{"compound": "Hf₂MoPt", "space_group": "P4/mmm", "method": "PBEsol+DMFT", "electronic heat capacity coefficient [mJ/(mol K²)]": 6.744}
{"compound": "CoPd2Te2", "space_group": "Ibam", "method": "r²SCAN", "vibrational entropy S_vib at T = 50 K [J/(mol K)]": 25.5, "vibrational entropy S_vib at T = 100 K [J/(mol K)]": 75.0, "vibrational entropy S_vib at T = 200 K [J/(mol K)]": 146.5, "vibrational entropy S_vib at T = 298 K [J/(mol K)]": 193.5, "vibrational entropy S_vib at T = 600 K [J/(mol K)]": 278.5, "vibrational entropy S_vib at T = 1000 K [J/(mol K)]": 342.0}
{"compound": "Zr7As4", "space_group": "C2/m", "method": "r²SCAN", "distance to the convex hull [meV/atom]": 0.0, "cohesive energy per atom [eV per atom]": 5.79, "density of states at the Fermi level [per eV per atom]": 0.61, "γ_bare [mJ/(mol K²)]": 15.7, "calculated density [g/cm³]": 7.08}
{"compound": "YCoC", "space_group": "P42/mmc", "method": "PBEsol, quasi-harmonic to first order, at constant pressure, with the electrons' part, if any", "constant-pressure heat capacity at room temperature calculated with PBEsol [J/(mol K)]": 61.5}
{"compound": "a-Ge₃₉P₅Te₅₆ (at.%)", "method": "r2SCAN+rVV10", "remark": "a learned potential made the glass", "phonon entropy S_ph (T = 300 K) [k_B per atom]": 5.42, "energy of zero-point motion [meV/atom]": 22.2}
{"compound": "BiLa₆Te₅", "space_group": "C2/m", "method": "r2SCAN+rVV10", "distance to the convex hull [meV/atom]": 0.0, "cohesive energy per atom [eV per atom]": 5.13, "density of states at the Fermi level [per eV per atom]": 0.62, "γ_bare [mJ/(mol K²)]": 17.4, "calculated density [g/cm³]": 6.81, "E_form (SOC) [eV per atom]": -1.753}
{"compound": "AuCu₆Pt", "space_group": "P4/mmm", "method": "r²SCAN", "distance to the convex hull [meV/atom]": 0.0, "cohesive energy per atom [eV per atom]": 4.17, "density of states at the Fermi level [per eV per atom]": 0.23, "γ_bare [mJ/(mol K²)]": 4.32, "calculated density [g/cm³]": 12.6, "E_form (SOC) [eV per atom]": -0.114}
{"compound": "BaFeO₆Ru", "space_group": "P312", "method": "r2SCAN+U", "distance to the convex hull [meV/atom]": 96, "density of states at the Fermi level [per eV per atom]": 0.15, "γ_bare [mJ/(mol K²)]": 3.24, "calculated density [g/cm³]": 4.93}
{"compound": "MoSi", "space_group": "P4/nmm", "method": "PBEsol+DMFT", "electronic heat capacity coefficient [mJ/(mol K²)]": 1.502}
{"compound": "Ir₂Re", "space_group": "Cmcm", "method": "r²SCAN", "distance to the convex hull [meV/atom]": 0.0, "cohesive energy per atom [eV per atom]": 7.51, "density of states at the Fermi level [per eV per atom]": 0.51, "γ_bare [mJ/(mol K²)]": 3.60, "calculated density [g/cm³]": 22.16, "E_form (SOC) [eV per atom]": -0.231}
{"compound": "a-(SiO₂)₀.₆₆₇(B₂O₃)₀.₂(P₂O₅)₀.₁₃₃", "method": "r2SCAN+rVV10", "remark": "a learned potential made the glass", "phonon entropy S_ph (T = 300 K) [k_B per atom]": 1.67, "energy of zero-point motion [meV/atom]": 112}
{"compound": "ZrTiSi2", "space_group": "Amm2", "method": "PBEsol+DMFT", "electronic heat capacity coefficient [mJ/(mol K²)]": 3.232}
{"compound": "B₄Co₂Cr", "space_group": "Immm", "method": "r²SCAN", "distance to the convex hull [meV/atom]": 3, "cohesive energy per atom [eV per atom]": 5.70, "density of states at the Fermi level [per eV per atom]": 0.24, "γ_bare [mJ/(mol K²)]": 3.92, "calculated density [g/cm³]": 6.69}
{"compound": "Ni4RhZn5", "space_group": "P4/mmm", "method": "r²SCAN", "distance to the convex hull [meV/atom]": 9, "cohesive energy per atom [eV per atom]": 3.43, "density of states at the Fermi level [per eV per atom]": 0.38, "γ_bare [mJ/(mol K²)]": 8.9, "calculated density [g/cm³]": 9.26}
{"compound": "ZrGeO4", "space_group": "I41/a", "method": "harmonic phonons in HSE06 (as a correction to r2SCAN's)", "S_vib (298 K, HSE06) [J/(mol K)]": 93.6, "C_V (298 K, harmonic, HSE06) [J/(mol K)]": 105.6, "high-to-low edge ratio of the lowest-lying vibrational band gap with the HSE06 hybrid functional (1 for a gapless spectrum)": 1.02, "highest Γ-point phonon frequency without LO-TO splitting (HSE06) [cm^-1]": 807, "HSE06 most negative phonon frequency (0 if no imaginary modes) [cm^-1]": 0, "lowest ω_opt(Γ) from HSE06 (< 0 if imaginary) [cm^-1]": 171, "experimental value": "highest zone-centre phonon = 802 cm⁻¹ (powder, Raman spectroscopy)"}
{"compound": "Co2Ni5Ir", "space_group": "I4/mmm", "method": "PBEsol+DMFT", "electronic heat capacity coefficient [mJ/(mol K²)]": 127.68}
{"compound": "BaCa2Bi2", "space_group": "P-3m1", "method": "PET-OMAD-S (machine-learned potential)", "softest optical mode frequency at q = 0 (negative if unstable) [cm^-1]": 53.11, "average linear thermal expansion coefficient at room temperature [ppm/°C]": 16.20, "linear thermal expansivity normal to the c-axis at room temperature [ppm/°C]": 19.95, "linear expansion coefficient α_∥c at room temperature [ppm/°C]": 8.699, "average Grüneisen parameter at room temperature": 1.257, "C_p(300 K) [J/(mol K)]": 124.10}
{"compound": "ferric arsenate (FeAsO₄)", "space_group": "Imma", "method": "r2SCAN+U", "vibrational entropy S_vib at T = 50 K [J/(mol K)]": 5.4, "vibrational entropy S_vib at T = 100 K [J/(mol K)]": 24.0, "vibrational entropy S_vib at T = 200 K [J/(mol K)]": 68.4, "vibrational entropy S_vib at T = 298 K [J/(mol K)]": 106.8, "vibrational entropy S_vib at T = 600 K [J/(mol K)]": 193.2, "vibrational entropy S_vib at T = 1000 K [J/(mol K)]": 264.6, "experimental value": "FeAsO4 (phase not stated): standard entropy = 161.54 J/(mol K) (298 K)"}
{"compound": "pyrite-type PtP2", "space_group": "Pa-3", "method": "r²SCAN", "300 K volume [Å^3/atom]": 15.75, "density at room temperature [g/cm³]": 9.03, "static bulk modulus [GPa]": 192, "modulus of hydrostatic compression at a temperature of 0 K [GPa]": 188, "modulus of hydrostatic compression at a temperature of 300 K [GPa]": 186, "isobaric heat capacity at room temperature [J/(mol K)]": 62.1, "experimental value": "volume = 15.40 Å³/atom (diffraction), density = 9.25 g/cm³ (pyrite)"}
{"compound": "tetragonal lanthanum vanadate (LaVO4)", "method": "r²SCAN", "average linear thermal expansion coefficient at room temperature [ppm/°C]": 3.290, "average Grüneisen parameter at room temperature": 0.541, "C_p(300 K) [J/(mol K)]": 113.16, "S at 298.15 K [J/(mol K)]": 125.70, "experimental value": "LaVO4 (P21/c): linear thermal expansion coefficient = 9.74 10⁻⁶/K (303 to 1173 K, high-temperature powder XRD)"}
{"compound": "Ac2Mg6Si3", "space_group": "P-62m", "method": "r²SCAN", "distance to the convex hull [meV/atom]": 0.0, "cohesive energy per atom [eV per atom]": 3.22, "density of states at the Fermi level [per eV per atom]": 0.12, "γ_bare [mJ/(mol K²)]": 3.2, "calculated density [g/cm³]": 4.26, "E_form (SOC) [eV per atom]": -0.367}
{"compound": "Co₃Ti", "space_group": "P6₃/mmc", "method": "PBEsol+DMFT", "electronic heat capacity coefficient [mJ/(mol K²)]": 24.896}
{"compound": "AlO₆Y₃", "space_group": "Cmc2₁", "method": "a learned potential, quasi-harmonic to first order, at constant pressure, on a structure that the potential relaxed and DFT didn't", "molar heat capacity C_p at room temperature using a machine-learning force field [J/(mol K)]": 190}
{"compound": "C₄HfZr₄", "space_group": "I4/m", "method": "first-order quasi-harmonic phonons in HSE06 (with r2SCAN's k-mesh correction)", "average linear thermal expansion coefficient at room temperature (HSE06) [ppm/°C]": 5.2, "HSE06 average coefficient of linear thermal expansion between 300 and 1000 K [ppm/°C]": 6.2, "HSE06 Grüneisen parameter γ at room temperature": 1.34, "(∂P/∂T)_V at room temperature (HSE06) [MPa/K]": 3.01, "Reuss bound on the bulk modulus at room temperature calculated with the HSE06 hybrid functional [GPa]": 191.5, "HSE06 isobaric heat capacity at room temperature [J/(mol K)]": 176.4}
{"compound": "MoMnSi", "space_group": "P-62m", "method": "r²SCAN", "distance to the convex hull [meV/atom]": 0.0, "cohesive energy per atom [eV per atom]": 4.89, "density of states at the Fermi level [per eV per atom]": 0.33, "γ_bare [mJ/(mol K²)]": 2.31, "calculated density [g/cm³]": 7.33}
{"compound": "InNb₅", "space_group": "P-62m", "method": "PBEsol+DMFT", "electronic heat capacity coefficient [mJ/(mol K²)]": 23.184}
{"compound": "AsLaRu₂Si", "space_group": "I4mm", "method": "PBEsol+DMFT", "electronic heat capacity coefficient [mJ/(mol K²)]": 4.980}
{"compound": "Ca₂InPt₃", "space_group": "R-3m", "method": "r²SCAN", "distance to the convex hull [meV/atom]": 33, "cohesive energy per atom [eV per atom]": 4.89, "density of states at the Fermi level [per eV per atom]": 0.41, "γ_bare [mJ/(mol K²)]": 5.82, "calculated density [g/cm³]": 10.84, "E_form (SOC) [eV per atom]": -0.923}
{"compound": "AuCoIn₃", "space_group": "P3m1", "method": "PBEsol+DMFT", "electronic heat capacity coefficient [mJ/(mol K²)]": 4.765}
{"compound": "AlCu₂LaMg", "space_group": "I-4m2", "method": "r²SCAN", "distance to the convex hull [meV/atom]": 65, "cohesive energy per atom [eV per atom]": 3.65, "density of states at the Fermi level [per eV per atom]": 0.88, "γ_bare [mJ/(mol K²)]": 10.45, "calculated density [g/cm³]": 5.33}
{"compound": "(1 1 0) Cr₄VW₃ surface", "space_group": "P4/mmm", "system": "4.2-Å-thick slab", "method": "PBEsol+DMFT", "electronic heat capacity coefficient [mJ/(mol K²)]": 30.936}
{"compound": "La₂P₄Pt₃Ru", "space_group": "P-4m2", "method": "r²SCAN", "distance to the convex hull [meV/atom]": 108, "cohesive energy per atom [eV per atom]": 5.58, "density of states at the Fermi level [per eV per atom]": 0.30, "γ_bare [mJ/(mol K²)]": 7.0, "calculated density [g/cm³]": 10.23, "E_form (SOC) [eV per atom]": -1.096}